Computed values

Calculations on a neutral Te vacancy (3-fold site) in a sheet of Sb2Te5 (35-atom cell) with SOGGA yield a calculated widest DOS gap near the Fermi level EF of 0.391 eV and a calculated E_gap (HOMO-LUMO) of 0.391 eV.

With HSE12s, we obtain for a neutral antimony-on-arsenic antisite (Sb_As) (site 2 of 3) in rhombohedral Al₆As₅Sb [No. 146] (periodic cell with 48 atoms) a calculated widest DOS gap near the Fermi level EF of 2.064 eV and a calculated E_gap (HOMO-LUMO) of 2.064 eV.

Calculations on antimony at the titanium position (Sb_Ti) (site 2 of 2) in orthorhombic barium titanium oxide (BaTiO₃) [No. 20] (substituted fraction x = 1/6) with HSE06 yield a calculated widest DOS gap near the Fermi level EF of 3.494 eV and a calculated E_gap (HOMO-LUMO) of 0.000 eV. In the lab, undoped BaTiO3 (P4mm) shows a band gap of 3.2 eV.

Calculations on a neutral Se-on-Te antisite (site 2 of 3) in K2Sb2SeTe3 [P1] (32-atom cell) with DD-RSH-CAM yield a calculated widest DOS gap near the Fermi level EF of 1.886 eV and a calculated E_gap (HOMO-LUMO) of 1.886 eV.

Calculations on a neutral cesium interstitial (Csᵢ) in trigonal CsMnO₆At [No. 149] (periodic cell with 27 atoms) with r2SCAN yield a calculated widest DOS gap near the Fermi level EF of 0.667 eV and a calculated E_gap (HOMO-LUMO) of 0.000 eV.

With HSE06, we obtain for a neutral vacancy on the manganese sublattice (V_Mn) in monoclinic manganese zinc oxide (MnZn₂O₃) [No. 9] (periodic cell with 36 atoms) a calculated widest DOS gap near the Fermi level EF of 1.779 eV, a calculated E_gap (HOMO-LUMO) of 1.779 eV, a net spin magnetic moment per cell of 3 μB and a largest atomic spin magnetic moment of 4.475 μB.

With MGGAC, we obtain for Sr3ScCrO6 [R-3c] (remark: not the ground state) a calculated widest DOS gap near the Fermi level EF of 2.699 eV and a calculated E_gap (HOMO-LUMO) of 2.699 eV.

Calculations on F substituting for N in CuPN2 [I-42d] (1 in 16) with HSE06 yield a calculated widest DOS gap near the Fermi level EF of 2.809 eV and a calculated E_gap (HOMO-LUMO) of 2.809 eV.

Calculations on Cu substituting for B in cubic BAs [F-43m] (1 in 27) with GFN1-xTB (tight binding) yield a calculated widest DOS gap near the Fermi level EF of 0.917 eV and a calculated E_gap (HOMO-LUMO) of 0.000 eV. When undoped BAs (cubic, F-43m) is measured, the band gap is 1.81 eV.

With DD-r2SCANH, we obtain for C substituting for N (site 1 of 4) in GaAl4BN6 [P3] (1 in 18) a calculated widest DOS gap near the Fermi level EF of 4.032 eV, a calculated E_gap (HOMO-LUMO) of 0.000 eV, a net spin magnetic moment per cell of 1 μB and a largest atomic spin magnetic moment of 0.366 μB.

Calculations on phosphorus at the oxygen position (P_O) (site 3 of 3) in monoclinic magnesium yttrium hafnium oxide (MgY₂HfO₆) [No. 14] (substituted fraction x = 1/24) with HSE06 yield a calculated widest DOS gap near the Fermi level EF of 2.573 eV, a calculated E_gap (HOMO-LUMO) of 1.810 eV, a net spin magnetic moment per cell of 1 μB and a largest atomic spin magnetic moment of 0.471 μB.

Calculations on a neutral magnesium-on-mercury antisite (Mg_Hg) (site 2 of 2) in tetragonal magnesium cadmium mercury telluride (MgCdHgTe₃) [No. 115] (periodic cell with 24 atoms) with DD-RSH-CAM yield a calculated widest DOS gap near the Fermi level EF of 1.632 eV and a calculated E_gap (HOMO-LUMO) of 1.632 eV.

With PBEsol, we obtain for CsCl-type KF a calculated widest DOS gap near the Fermi level EF of 6.680 eV and a calculated E_gap (HOMO-LUMO) of 6.680 eV. As measured, KF (Fm-3m) has a band gap of 11.0 eV.

Calculations on bismuth at the antimony position (Bi_Sb) (7-fold site) in orthorhombic rubidium antimonide (RbSb) [No. 19] (substituted fraction x = 1/16) with HSE06 yield a calculated widest DOS gap near the Fermi level EF of 1.071 eV and a calculated E_gap (HOMO-LUMO) of 1.071 eV. When undoped RbSb (P212121) is measured, the band gap is 0.88 eV.

Calculations on Rb substituting for K in rhombohedral KNbO3 [R3m] (1 in 7) with DD-r2SCANH yield a calculated widest DOS gap near the Fermi level EF of 4.409 eV and a calculated E_gap (HOMO-LUMO) of 4.409 eV.

Calculations on orthorhombic copper bismuth oxide (CuBiO₂) [No. 71] with HSE06 yield a calculated widest DOS gap near the Fermi level EF of 1.633 eV and a calculated E_gap (HOMO-LUMO) of 1.633 eV.

Calculations on a neutral antimony-on-arsenic antisite (Sb_As) in monoclinic ordered GaP₀.₅As₀.₂₅Sb₀.₂₅ [No. 6] (periodic cell with 32 atoms) with HSE06 yield a calculated widest DOS gap near the Fermi level EF of 0.666 eV and a calculated E_gap (HOMO-LUMO) of 0.666 eV.

Calculations on a neutral vacancy on the selenium sublattice (V_Se) (site 5 of 8) in monoclinic lead cadmium tin selenide (Pb₄Cd₃SnSe₈) [No. 6] (periodic cell with 32 atoms) with HSE06 yield a calculated widest DOS gap near the Fermi level EF of 0.816 eV and a calculated E_gap (HOMO-LUMO) of 0.816 eV.

With LDA, we obtain for Ni substituting for Si (site 1 of 2) in 4H-SiC [P63mc] (6.25% Ni) a calculated widest DOS gap near the Fermi level EF of 0.815 eV and a calculated E_gap (HOMO-LUMO) of 0.000 eV. Measurements on undoped SiC (4H, P63mc) find a band gap of 3.3 eV (approximate).

Calculations on a neutral vacancy on the nitrogen sublattice (V_N) in spinel SnGe₂N₄ (periodic cell with 28 atoms) with r2SCAN yield a calculated widest DOS gap near the Fermi level EF of 1.491 eV and a calculated E_gap (HOMO-LUMO) of 0.000 eV.

With PBEsol, we obtain for Si substituting for S (site 7 of 7) in Ag4CdGe2S7 [Cc] (1 in 14) a calculated widest DOS gap near the Fermi level EF of 0.708 eV and a calculated E_gap (HOMO-LUMO) of 0.708 eV.

With N12-SX, we obtain for antimony at the silicon position (Sb_Si) in cubic Cs₂SiF₆ [No. 225] (substituted fraction x = 1/4) a calculated widest DOS gap near the Fermi level EF of 4.424 eV, a calculated E_gap (HOMO-LUMO) of 1.643 eV, a net spin magnetic moment per cell of 1 μB and a largest atomic spin magnetic moment of 0.407 μB.

With HSE06, we obtain for Ru substituting for Ta in BaTa2O6 [P-31m] (16.7% Ru) a calculated widest DOS gap near the Fermi level EF of 3.108 eV, a calculated E_gap (HOMO-LUMO) of 3.108 eV, a net spin magnetic moment per cell of 3 μB and a largest atomic spin magnetic moment of 2.193 μB. In the lab, undoped BaTa2O6 (orthorhombic) shows a band gap of 4.1 eV.

Calculations on a neutral vacancy on the lithium sublattice (V_Li) (site 2 of 6) in triclinic Li₆CuB₄O₁₀ [No. 1] (periodic cell with 42 atoms) with HSE06 (remark: doubtful) yield a calculated widest DOS gap near the Fermi level EF of 2.154 eV.